monoclinic Ba2Sc2O5 (C2/m, No. 12) by GGA-PBEsol -> GH 44.39 GPa, E_Hill 113.7 GPa, Poisson's ratio (Voigt–Reuss–Hill average) 0.280, longitudinal acoustic velocity (polycrystalline average) 5.350 km/s, speed of sound (shear waves, polycrystal) 2.956 km/s
tetragonal Tm2Pd2Pb (P4/mbm, No. 127) by r2SCAN meta-GGA -> resistivity at room temperature with current parallel to a 32 μΩ·cm, ρ (I ∥ c) at room temperature 17 μΩ·cm
tetragonal gallium(III) telluride (Ga2Te3) (I41md, No. 109) by r²SCAN + spin-orbit coupling (remark: The undoped crystal's own electrons and holes change the coefficient by 10 μV/K or more up to 10¹⁸ per cm³ at 900 K, and the second set's often at heavier doping and lower temperature too. Those values hang on the gap, and on giving electrons and holes the same relaxation time. r2SCAN usually makes a gap too narrow. HSE06 gives these bands a gap of 1.41 eV) -> ratio of a-axis electrical conductivity to relaxation time at 600 K without doping 0.00025 ×10¹⁸ per Ω m s, ratio of a-axis electrical conductivity to relaxation time at 900 K without doping 0.014 ×10¹⁸ per Ω m s, ratio of c-axis electrical conductivity to relaxation time at 600 K without doping 0.00016 ×10¹⁸ per Ω m s, ratio of c-axis electrical conductivity to relaxation time at 900 K without doping 0.0086 ×10¹⁸ per Ω m s
β-Al0.5In0.25Ga1.25O3/β-AlGaO3 on β-Ga2O3(001) by a dielectric-dependent hybrid + spin-orbit coupling -> barrier height for electrons going from β-Al0.5In0.25Ga1.25O3 to β-AlGaO3 0.720 eV, computed bandgap of β-Al0.5In0.25Ga1.25O3 5.159 eV, computed bandgap of β-AlGaO3 6.044 eV
orthorhombic Ti2Zn3Al3 (Pmmm, No. 47) by r2SCAN meta-GGA -> cell length a 3.911 Å, lattice constant b 3.941 Å, c lattice constant 7.735 Å, mass density 5.193 g/cm3, mean nearest-neighbour distance 2.743 Å
hexagonal CuScSn (P63mc, No. 186), same cell size and shape as CuTiSn by PET-OMAD-S (machine-learned potential) -> min. optical phonon freq. at Γ (imag. as negative) 107.1 cm^-1
monoclinic LaAl3O6 (C2/c, No. 15) by r²SCAN+rVV10 -> E_form -3.46 eV per atom
Li2SnTeO6 (Pnn2), electrons by HSE06 + spin-orbit coupling -> Seebeck coefficient at room temperature and a carrier concentration of 1e+18 cm⁻³ -390 uV/K, Seebeck coefficient at room temperature and a carrier concentration of 1e+19 cm⁻³ -200 uV/K, Seebeck coefficient at room temperature and a carrier concentration of 1e+20 cm⁻³ -63 uV/K
monoclinic Au6Sn2Ge (C2/m, No. 12) by r2SCAN meta-GGA -> electric field gradient (EFG) Vzz at tin nuclei -13.9 ×10²¹ V/m², EFG asymmetry parameter η at the Sn site 0.32, electric field gradient (EFG) Vzz at germanium nuclei -12.6 ×10²¹ V/m², EFG asymmetry parameter η at the Ge site 0.36, magnitude of e²qQ/h at the Ge site 59.6 MHz, highest Ge NQR frequency 9.83 MHz
a-Ta0.6Si0.4O2.3/GaN insulator-semiconductor interface by r²SCAN with hybrid band edges (remark: a learned potential made the glass; this method failed a lab check: barrier for electrons) -> conduction band offset (CBO, Ta0.6Si0.4O2.3 relative to GaN) 1.824 eV
rhombohedral boron subphosphide (B6P) (R-3m, No. 166) by B3LYP -> cell length a 5.990 Å, c lattice constant 11.862 Å [experiment: a = 5.992, c = 11.861 Å (rhombohedral, ceramic, hexagonal setting, powder X-ray diffraction)]
trigonal ReMo2Se4Te2 (P3m1, No. 156) by DFT-LDA (remark: doubtful) -> maximum local spin moment 0.001 μB
SbAsSe3 (P21/m) by HSE06 + spin-orbit coupling -> undoped Seebeck coefficient at room temperature in the density-of-states scattering model -869 uV/K, undoped Seebeck coefficient at 600 K in the density-of-states scattering model -427 uV/K, undoped Seebeck coefficient at 900 K in the density-of-states scattering model -274 uV/K
rhombohedral tungsten diboride (WB2) (R-3m, No. 166) by GGA-PBEsol (remark: without LO-TO splitting) -> maximum zone-center phonon frequency (no LO-TO splitting) 923 cm^-1
monoclinic Na2Cu3(SeO3)4·4H2O (P21/c, No. 14) by r²SCAN+U -> electric field gradient (EFG) Vzz at sodium nuclei -0.47 ×10²¹ V/m², EFG asymmetry parameter η at the Na site 0.27, magnitude of e²qQ/h at the Na site 1.19 MHz, highest Na NQR frequency 0.605 MHz
orthorhombic Ca3GeS4 (Pmm2, No. 25) by r2SCAN meta-GGA -> electron–LO-phonon coupling constant αe 2.68, electron-polaron binding energy Eb 79 meV, effective LO phonon energy ħω_LO 28 meV